Compound	Space group	System	experiment	Theory	Remark	Result
CaIr5Zn7	Imm2, No. 44	-	-	r²SCAN	-	energy above the convex hull 60 meV/atom; cohesive energy E_c 3.99 eV atom⁻¹; density of states at the Fermi level 0.56 per eV per atom; Sommerfeld constant without mass enhancement 17.2 mJ/(mol K²); theoretical density 11.89 g/cm³; SOC-corrected formation energy -0.301 eV atom⁻¹
amorphous Ni–Co–Si (50 at.% Ni, 18 at.% Co and 32 at.% Si)	-	-	-	r²SCAN	a learned potential made the glass; some cells are partly ordered	vibrational entropy at 300 K 3.27 k_B per atom; E_ZPE 43.1 meV/atom
Sr2Eu2As2O	I4/mmm	-	-	r2SCAN+rVV10	-	energy above the convex hull 0.0 meV/atom; cohesive energy E_c 4.44 eV atom⁻¹; density of states at the Fermi level 0.08 per eV per atom; Sommerfeld constant without mass enhancement 1.26 mJ/(mol K²); theoretical density 5.87 g/cm³
LaRhSb	Pnma	-	Sommerfeld coefficient = 7.71 mJ/(mol K²)	r²SCAN	-	energy above the convex hull 0.0 meV/atom; cohesive energy E_c 5.07 eV atom⁻¹; density of states at the Fermi level 0.74 per eV per atom; Sommerfeld constant without mass enhancement 5.22 mJ/(mol K²); theoretical density 8.56 g/cm³; SOC-corrected formation energy -1.099 eV atom⁻¹
Sr3Ag2O4Br2	I4/mmm, No. 139	-	-	r2SCAN+rVV10	-	energy above the convex hull 0.0 meV/atom; cohesive energy E_c 4.35 eV atom⁻¹; density of states at the Fermi level 0.12 per eV per atom; Sommerfeld constant without mass enhancement 3.2 mJ/(mol K²); theoretical density 5.82 g/cm³
Tl3Cr2PuSe6	C2/m	-	-	r2SCAN+rVV10	-	energy above the convex hull 36 meV/atom; cohesive energy E_c 3.78 eV atom⁻¹; density of states at the Fermi level 0.08 per eV per atom; Sommerfeld constant without mass enhancement 2.3 mJ/(mol K²); theoretical density 7.93 g/cm³; SOC-corrected formation energy -0.870 eV atom⁻¹
AlB2-type niobium diboride (NbB2)	-	-	linear thermal expansion coefficient = 8 10⁻⁶/K, linear thermal expansion coefficient = 5.51 10⁻⁶/K (polycrystal, in the basal plane, 298 to 1023 K, high-temperature X-ray diffraction), linear thermal expansion coefficient = 9.21 10⁻⁶/K (polycrystal, along c, 298 to 1023 K, high-temperature X-ray diffraction), heat capacity = 48 J/(mol K) (hexagonal)	PBEsol	-	frequency of the lowest Γ-point optical mode (negative values denote imaginary frequencies) 434.1 cm-1; mean coefficient of linear thermal expansion at T = 300 K 5.593 10⁻⁶/K; basal-plane linear expansion coefficient α_⊥ at 300 K 3.114 10⁻⁶/K; CTE ∥ c at 300 K 10.55 10⁻⁶/K; Grüneisen parameter at 300 K 1.694; C_p at 300 K 49.53 J/(mol K)
PdNi5	P-6m2	(11-20) surface, 3.8 Å film	-	PBEsol+DMFT	-	linear specific heat coefficient γ 257.16 mJ/(mol K²)
Mg2Sc6N	Fm-3m	-	-	PET-OMAD-S (machine-learned potential)	-	frequency of the lowest Γ-point optical mode (negative values denote imaginary frequencies) 83.30 cm-1; mean coefficient of linear thermal expansion at T = 300 K 9.899 10⁻⁶/K; Grüneisen parameter at 300 K 0.974; C_p at 300 K 205.38 J/(mol K); absolute entropy at 298.15 K 248.40 J/(mol K)
Ru2RhAl3	Cmmm	-	-	PBEsol+DMFT	-	linear specific heat coefficient γ 9.936 mJ/(mol K²)
ZrTiCo2	Fm-3m, No. 225	-	-	r²SCAN	-	energy above the convex hull 40 meV/atom; cohesive energy E_c 5.28 eV atom⁻¹; density of states at the Fermi level 0.54 per eV per atom; Sommerfeld constant without mass enhancement 5.08 mJ/(mol K²); theoretical density 7.12 g/cm³
Co2NiGa3	P-3m1, No. 164	(10-10) surface plane, film 7.0 angstroms in thickness	-	PBEsol+DMFT	-	linear specific heat coefficient γ 10.938 mJ/(mol K²)